Computed values

r2SCAN+rVV10 predicts that 1T-PtSe2 (P-3m1) (at 300 K) has a lattice thermal conductivity (a) of 54 W/(m K), a lattice thermal conductivity (b) of 54 W/(m K) and a lattice thermal conductivity (c) of 3.0 W/(m K). Experimentally, it has a thermal conductivity of 38.9 W/(m K) (in the basal plane, 42 nm thick flake, from Eg mode, optothermal Raman) and a thermal conductivity of 4.6 W/(m K) (give or take 0.7, along c, at room temperature, by frequency-domain thermoreflectance, on a bulk crystal). DFT (r2SCAN) gives Li5GaO4 (Pbca) a field gradient Vzz (Ga) of -4.45 ×10²¹ V/m², a field gradient's asymmetry (Ga) of 0.43, a quadrupole coupling size (Ga) of 18.4 MHz and a highest NQR line (Ga) of 9.48 MHz. DFT (r2SCAN) predicts that Al4CO4 (I-4) has a volume of 11.7 Å³/atom. When Al4CO4 (Cmc21) is measured, the volume is 12.46 Å³/atom (diffraction). HSE06 + SOC gives electrons in the conduction band of Y4Al2O9 (P2_1/c) a Seebeck coefficient at 600 K (doping 1e+18 per cm³) of -489 μV/K, a Seebeck coefficient at 600 K (doping 1e+19 per cm³) of -294 μV/K and a Seebeck coefficient at 600 K (doping 1e+20 per cm³) of -122 μV/K.